Ra2AlH7 (C2/c) by DFT (r2SCAN) -> calculated lowest direct bandgap including spin-orbit interaction 3.74 eV
SrLa2WO7 (P21/c) by DFT (r2SCAN) -> calculated lowest direct bandgap including spin-orbit interaction 3.48 eV
CsTl3Br4 (Cmmm) by r2SCAN+rVV10 -> calculated lowest direct bandgap including spin-orbit interaction 2.49 eV
K3Cu3Th2S7 (Cmcm) by DFT (r2SCAN) -> calculated lowest direct bandgap including spin-orbit interaction 1.60 eV [experiment: optical gap = 2.49 eV (at an unstated temperature, by optical spectroscopy)]
TlAg2InBr6 (R3) by r2SCAN+rVV10 -> calculated lowest direct bandgap including spin-orbit interaction 2.08 eV
MgPtF6 (C2/m) by r2SCAN+rVV10 -> calculated lowest direct bandgap including spin-orbit interaction 2.95 eV